Calculated properties

formula; space group; case; theory; result; measured
NbMo2CN2; P-6m2; -; DFT (r2SCAN); "C33 839.9 GPa; C44 216.9 GPa; Poisson's ratio (Hill) 0.225; longitudinal acoustic velocity (polycrystalline average) 8.861 km s⁻¹; shear sound speed (polycrystalline) 5.281 km s⁻¹; Debye temperature from elastic wave velocities 797.4 K"; -
titanium tungsten nitride (TiWN); I41md; -; DFT (r2SCAN); "C33 397.2 GPa; C44 122.5 GPa; Drude ħω_p (rms average over x, y and z) 3.594 eV; Drude ħω_p (ab-plane component) 3.791 eV; c-axis unscreened plasma energy 3.163 eV; mean ρ_0 × λ over crystal directions 14.29 10⁻¹⁶ Ω m²"; -
w-BN; P63mc; -; DFT (PBEsol); "C33 1052 GPa; C44 332.8 GPa; frequency of the highest optical mode at Γ in the computed cell 1144 cm-1; Poisson's ratio (Hill) 0.123; longitudinal acoustic velocity (polycrystalline average) 16.09 km s⁻¹; shear sound speed (polycrystalline) 10.55 km s⁻¹"; "longitudinal speed of sound = 16000 m/s (wurtzite, orientational average, inelastic X-ray scattering), transverse speed of sound = 11450 m/s (wurtzite, orientational average, inelastic X-ray scattering); BN (cubic, F-43m): Poisson's ratio = 0.15"
CaAl2Si2-type BaMg2As2; -; -; DFT (PBEsol); "C33 91.50 GPa; C44 40.64 GPa; Poisson's ratio (Hill) 0.212; longitudinal acoustic velocity (polycrystalline average) 4.761 km s⁻¹; shear sound speed (polycrystalline) 2.878 km s⁻¹; Debye temperature from elastic wave velocities 318.1 K"; -
BaAlGeH; P3m1; -; DFT (PBEsol); "C33 63.19 GPa; C44 43.45 GPa; Poisson's ratio (Hill) 0.190; longitudinal acoustic velocity (polycrystalline average) 4.676 km s⁻¹; shear sound speed (polycrystalline) 2.894 km s⁻¹; Debye temperature from elastic wave velocities 346.0 K"; -
AlB2; P6/mmm; -; DFT (PBEsol); "C33 402.0 GPa; C44 47.03 GPa; frequency of the highest optical mode at Γ in the computed cell 971.4 cm-1; Poisson's ratio (Hill) 0.229"; -
indium aluminum nitride (InAl2N3); P3m1; -; DFT (PBEsol); "C33 380.5 GPa; C44 68.88 GPa; Poisson's ratio (Hill) 0.289; estimated Vickers hardness (empirical correlation) 12.87 GPa; longitudinal acoustic velocity (polycrystalline average) 7.701 km s⁻¹; shear sound speed (polycrystalline) 4.198 km s⁻¹"; -
tetragonal SiS2; I-42d; -4.5% biaxial strain in the (001) plane; DFT (PBEsol); "C33 63.41 GPa; C44 39.97 GPa; E_strained − E_unstrained 5.840 meV/atom; mean biaxial stress (tension positive) -0.947 GPa; Poisson's ratio (Hill) 0.216; longitudinal acoustic velocity (polycrystalline average) 4.952 km s⁻¹"; -
β-cristobalite silicon dioxide; I-42d; at 4 GPa; DFT (PBEsol); "C33 99.73 GPa; C44 26.75 GPa; Poisson's ratio (Hill) 0.184; longitudinal acoustic velocity (polycrystalline average) 5.382 km s⁻¹; shear sound speed (polycrystalline) 3.351 km s⁻¹; Debye temperature from elastic wave velocities 467.6 K"; "SiO2 (amorphous) at ambient pressure: longitudinal speed of sound = 5968 m/s (293 K), transverse speed of sound = 3.75 km/s (approximate), Debye temperature = 491 K (298 K, from elastic constants, from room-temperature elastic data); SiO2 (amorphous, vitreous) at ambient pressure: Poisson's ratio = 0.17 (298 K)"
wurtzite ZnS; P63mc; -; DFT (PBEsol); "C33 151.2 GPa; C44 28.33 GPa; Poisson's ratio (Hill) 0.313; longitudinal acoustic velocity (polycrystalline average) 5.434 km s⁻¹; shear sound speed (polycrystalline) 2.833 km s⁻¹; Debye temperature from elastic wave velocities 352.6 K"; "C33 = 138 GPa (single crystal, ultrasonic), C44 = 28.6 GPa, Poisson's ratio = 0.31 (single crystal); ZnS (F-43m): longitudinal speed of sound = 5.4 km/s (from the elastic moduli and density); ZnS (cubic, F-43m): Debye temperature = 315 K (300 K); ZnS (sphalerite, F-43m): transverse speed of sound = 2.56 km/s"
AlB2-type titanium diboride; P6/mmm; -; DFT (PBEsol); "C33 477.3 GPa; C44 275.9 GPa; Poisson's ratio (Hill) 0.119; longitudinal acoustic velocity (polycrystalline average) 11.69 km s⁻¹; shear sound speed (polycrystalline) 7.691 km s⁻¹; Debye temperature from elastic wave velocities 1234 K"; C33 = 432 GPa (single crystal, dynamic resonance), C44 = 262.6 GPa (single crystal, 300 K), Poisson's ratio = 0.11 (298 K), longitudinal speed of sound = 10.79 km/s (ceramic, sample density 4.36 g/cm3), transverse speed of sound = 7431 m/s (ceramic), Debye temperature = 820 K (calorimetric, low-temperature heat capacity)
cassiterite (stannic oxide); -; -; DFT (PBEsol); "C33 401.6 GPa; C44 88.79 GPa; Poisson's ratio (Hill) 0.302"; C33 = 449.6 GPa (cassiterite (rutile structure), 298 K), C44 = 103 GPa (single crystal, ultrasonic pulse superposition), Poisson's ratio = 0.29 (single crystal, Voigt-Reuss-Hill average of ultrasonic elastic constants)
α-germanium monotelluride; -; (0001) plane strained biaxially by +2%; DFT (PBEsol); "C33 54.19 GPa; C44 18.86 GPa; E_strained − E_unstrained 6.342 meV/atom; mean biaxial stress (tension positive) 1.903 GPa; Poisson's ratio (Hill) 0.261; longitudinal acoustic velocity (polycrystalline average) 3.369 km s⁻¹"; unstrained GeTe (R3m): Poisson's ratio = 0.27 (resonant ultrasound spectroscopy at room temperature), longitudinal speed of sound = 3.3 km/s (polycrystal, resonant ultrasound spectroscopy)
tantalum tungsten nitride (TaW2N3); P-6m2; -; DFT (PBEsol); "C33 747.4 GPa; C44 144.8 GPa; Drude ħω_p (rms average over x, y and z) 6.076 eV; Drude ħω_p (ab-plane component) 6.391 eV; c-axis unscreened plasma energy 5.391 eV; mean ρ_0 × λ over crystal directions 7.954 10⁻¹⁶ Ω m²"; -